Formula	Space group	System	Functional	Remark	Result	expt.
YAcNa<sub>2</sub>Te<sub>2</sub>S<sub>2</sub>	P2/m	-	MS0	-	volume 30.3 Å³/atom	-
Mg5Ga2	Ibam	(021) surface, ending in Mg over Mg and MgGa2	r²SCAN	-	work function 3.85 eV	-
scheelite VSmO<sub>4</sub>	-	-	r²SCAN	-	bulk modulus 152 GPa	bulk modulus = 133 GPa (powder, high-pressure XRD in methanol-ethanol-water)
ordered Cd<sub>0.5</sub>Hg<sub>0.5</sub>Se<sub>0.25</sub>Te<sub>0.75</sub>	Pm	substitutional Ag on the Cd site (AgCd) (next to 1 Se and 3 Te), 1 of 8 replaced	HSE	doubtful	theoretical gap between filled and empty levels 0.000 eV	-
wurtzite CdS	P6<sub>3</sub>mc	-	r2SCAN+D4	-	static dielectric constant 8.8	static permittivity = 8.9 (hexagonal, single crystal)
NbBaCsS<sub>4</sub>	P2<sub>1</sub>/m	-	r²SCAN	-	shear modulus 5 GPa; Young's modulus 15 GPa	-
WSi<sub>2</sub>(110)/Ga<sub>2</sub>Se<sub>3</sub>(010)	-	-	r2SCAN+rVV10	-	shortest distance across 2.48 Å; interface dipole -0.38 eV	-
Pt3Cu4	R3	-	v2-sregTM	-	density of states within about 0.4 eV of the Fermi level 0.665 states/eV per atom	-
Lu2Co(SO4)2(TeO3)2	P-1	at 600 K	r2SCAN+U	-	cubic forces at classical thermal displacements percent of harmonic 19; four phonon percent of heat carrying phonons scattering 25; tunnelling percent of conductivity 33	-
WSrO<sub>4</sub>	P2<sub>1</sub>/c	-	r²SCAN	-	field gradient Vzz (Sr) 7.61 ×10²¹ V/m²; field gradient's asymmetry (Sr) 0.23; quadrupole coupling size (Sr) 56.1 MHz; highest NQR line (Sr) 9.32 MHz; field gradient Vzz (W) -19.1 ×10²¹ V/m²; field gradient's asymmetry (W) 0.85	WSrO4 (I41/a): quadrupole coupling = 22.4 MHz (for Sr, for ⁸⁷Sr, by nuclear magnetic resonance, on a powder)
Ga<sub>3</sub>In<sub>8</sub>	C2/m	-	r²SCAN	elastically unstable	elastic constant (C11) 46.3 GPa; elastic constant (C12) 31.6 GPa; elastic constant (C13) 32.9 GPa; elastic constant (C22) 51.2 GPa; elastic constant (C23) 39.4 GPa; elastic constant (C33) 54.2 GPa	-
In<sub>2</sub>Zn<sub>2</sub>MgSe<sub>6</sub>	P1	-	revPBE0	-	theoretical band gap 2.67 eV	-